ferrous orthotitanate (Fe<sub>2</sub>TiO<sub>4</sub>) (P2<sub>1</sub>)
functional: HSE06
maximum absolute site-projected moment within Fe spheres: 3.39 μ_B
experiment: Fe2TiO4 (phase not stated): ordered moment = 4.2 μB (for Fe, 4.2 K)

Sc<sub>6</sub>As<sub>2</sub>TeSe<sub>3</sub> (C2/m)
functional: r2SCAN
heat of formation: -1.68 eV per atom

Ca<sub>4</sub>PdAgAu<sub>2</sub> (R-3m)
functional: r2SCAN
interband ε<sub>2</sub> at 3 eV: 5.1
interband ε<sub>2</sub> at 5 eV: 5.2

ScV<sub>2</sub>B<sub>6</sub> (P6/mmm)
functional: r2SCAN
remark: metallic, and in good metals electrons carry most of the heat
electronic heat conductivity λ<sub>e</sub> at room temperature by the Wiedemann–Franz–Lorenz law: 66 W/(m·K)
Pugh ratio (K/G): 0.96
longitudinal sound velocity: 10.7 km/s
v<sub>t</sub>: 7.05 km/s
Debye sound velocity v<sub>D</sub>: 7.72 km/s
Θ<sub>D</sub>: 1127 K
amorphous limit of the lattice thermal conductivity: 3.3 W/(m·K)

Ba<sub>2</sub>TmNbO<sub>6</sub> (Fm-3m), O vacancy defect (Vac<sub>O</sub>)
functional: r²SCAN with HSE06 band edges
remark: further charges may be stable
0–0 transition energy for hole capture starting from charge state +1: 3.37 eV
lattice relaxation energy for hole capture by the +1 charge state: 1.06 eV
average phonon energy for hole capture in charge state +1: 52 meV
Huang–Rhys factor (lower bound) for hole capture in the +1 charge state: 20.3
classical barrier for nonradiative hole capture in charge state +1: 1.25 eV
vertical emission energy for radiative hole capture by the +1 state: 2.30 eV

WMo5Al2 (P-4m2), (100) surface, ending in Mo over WMoAl and, on the other side, ending in Mo2Al over Mo
functional: r2SCAN
average surface formation energy: 3.00 J m-2
mean tensile surface stress averaged over in-plane directions: 2.6 N/m

Rb4TlF5 (I4)
functional: r2SCAN
atomic volume: 22.2 Å3/atom

ErSeI (Pmmn), holes
functional: r²SCAN with spin–orbit coupling
(S²σ/τ)_max at room temperature subject to abs(S) ≥ 100 μV/K: 9.5 ×10¹⁰ W/(m K² s)

α-BiB3O6 (C2), electrons
functional: HSE06 with spin–orbit coupling
thermoelectric power at room temperature and a carrier density of 1e+18 cm⁻³: -547 μV K⁻¹
thermoelectric power at room temperature and a carrier density of 1e+19 cm⁻³: -350 μV K⁻¹
thermoelectric power at room temperature and a carrier density of 1e+20 cm⁻³: -163 μV K⁻¹
thermoelectric power at room temperature and a carrier density of 1e+21 cm⁻³: -58 μV K⁻¹

NaCl-type manganese mononitride, at 600 K
functional: r2SCAN
cutoff frequency for 50% of the phonon heat transport: 142 cm^-1
cutoff frequency for 90% of the phonon heat transport: 397 cm^-1

YNiAl<sub>3</sub> (Pnma)
functional: r2SCAN
plasma frequency ω<sub>p</sub>: 3.6 eV
rms electron speed at E<sub>F</sub>: 0.50 ×10⁶ m/s
N_↑(E<sub>F</sub>) + N_↓(E<sub>F</sub>): 0.36 per eV per atom
electron-phonon interaction constant λ<sub>el</sub>-ph: 0.26
electron-phonon coupling parameter for transport: 0.27
phonon energy ħω where cumulative λ<sub>tr</sub>(ω) reaches λ<sub>tr</sub>/2: 22 meV

Rh<sub>5</sub>IrPt<sub>2</sub> (I4/mmm)
functional: r2SCAN
remark: metallic, and in good metals electrons carry most of the heat
Pugh ratio (K/G): 1.96
longitudinal sound velocity: 5.50 km/s
v<sub>t</sub>: 3.03 km/s
Debye sound velocity v<sub>D</sub>: 3.38 km/s
Θ<sub>D</sub>: 416 K
amorphous limit of the lattice thermal conductivity: 1.1 W/(m·K)

Ag<sub>2</sub>Br<sub>13</sub> (P-1)
functional: r²SCAN+rVV10
heat of formation: -0.08 eV per atom

Ca3CrN4 (Pnma)
functional: r²SCAN with spin–orbit coupling
undoped Seebeck coefficient at 900 K: -32 μV K⁻¹

C<sub>20</sub>H<sub>30</sub>Cl<sub>2</sub>O<sub>2</sub>P<sub>2</sub>Pt (P-1)
functional: r²SCAN+rVV10
zz component of the Cl electric-field-gradient tensor in its principal axis system: 21.2 ×10²¹ V/m²
η<sub>Q</sub>(Cl): 0.05
Cl NQCC (absolute value): 41.9 MHz
highest ν<sub>NQR</sub>(Cl): 21.0 MHz

Rb<sub>3</sub>Ag<sub>2</sub>PbCl<sub>9</sub> (P-3m1)
functional: r²SCAN+rVV10
(ρλ)_max (worst transport axis): 62.2 ×10⁻¹⁶ Ω m²

K/ZnS (001)
functional: r²SCAN with HSE06 band edges
remark: this method failed a lab check: a barrier's change between two contacts on one III–V crystal; this method failed a lab check: a barrier's change between two nitrides or other such compounds on Si or Ge
electron Schottky barrier: 0.172 eV
hole Schottky barrier: 3.19 eV

Heusler HfAu<sub>2</sub>In
functional: HSE06
remark: without LO-TO splitting
highest-frequency Γ mode without LO–TO splitting: 127 cm^-1

Ba8AgAu2P (P2/m)
functional: r2SCAN
atomic volume: 49.1 Å3/atom

Cu2Th3S7 (P1)
functional: r2SCAN
volumetric mass density: 6.36 g/cm3
ΔE vs. competing phases: 98 meV atom⁻¹
cohesive energy: 5.58 eV per atom

Sr<sub>2</sub>IrCu<sub>3</sub>Ge<sub>4</sub> (P-4m2)
functional: r2SCAN
interband ε<sub>2</sub> at 3 eV: 6.9
interband ε<sub>2</sub> at 5 eV: 7.4

BaRu<sub>2</sub>C<sub>2</sub> (I4/mmm), on the lattice of BaFe2C2
functional: r2SCAN
remark: without LO-TO splitting
highest-frequency Γ mode without LO–TO splitting: 553 cm^-1

Hf2TiC2 (C2/m)
functional: r2SCAN
average Bader charge of Hf: 1.60 e
average Bader charge of Ti: 1.22 e
average Bader charge of C: -2.22 e

Ca<sub>3</sub>SiO (Pm-3m)
functional: rMS-RPBEl
atomic volume: 21.7 Å3/atom
experiment: Ca3SiO (Pnma): volume = 20.98 Å³/atom (diffraction)

triclinic In2CrTiF8 (P-1)
functional: HSE06
calculated E<sub>g</sub>^dir: 2.51 eV

TbFe2Zn20 (Fd-3m)
functional: r2SCAN
average volume of terbium atoms by Bader partitioning: 16.8 Å³
average volume of iron atoms by Bader partitioning: 12.5 Å³
average volume of zinc atoms by Bader partitioning: 14.7 Å³

Ge3Si3C2 (Pm)
functional: HSE06
calculated E<sub>gap</sub>: 0.00 eV

Nb2Pd (Fmmm)
functional: r2SCAN
bare Drude plasma energy: 5.97 eV
lowest of the three principal unscreened plasma energies: 5.22 eV
lowest plasmon energy: 11.14 eV
localised surface plasmon Q factor (−ε<sub>1</sub>/ε<sub>2</sub>) for 633 nm light: 0.32
total solar absorptance of an opaque surface: 34 %
luminous transmittance of a 10 nm thick film: 16 %

Ra3Al2Ge2 (Immm)
functional: r2SCAN
bare Drude plasma energy: 2.06 eV
lowest of the three principal unscreened plasma energies: 0.58 eV
lowest plasmon energy: 0.61 eV
photon-energy span of the clear window above the plasmon: 0.00 eV
total solar absorptance of an opaque surface: 57 %
luminous transmittance of a 10 nm thick film: 29 %

La<sub>2</sub>ScSn<sub>2</sub> (Immm)
functional: PBEsol
B<sub>0</sub>: 62 GPa

HfZr<sub>3</sub>Se<sub>6</sub>Te<sub>2</sub> (P3m1)
functional: TPSS
electronic DOS in a window of about ±0.4 eV centered on the Fermi energy: 0.223 states/eV per atom

ZrTi<sub>3</sub>Ge<sub>2</sub> (I4mm)
functional: r2SCAN
magnetic moment per atom: 0.00 μB per atom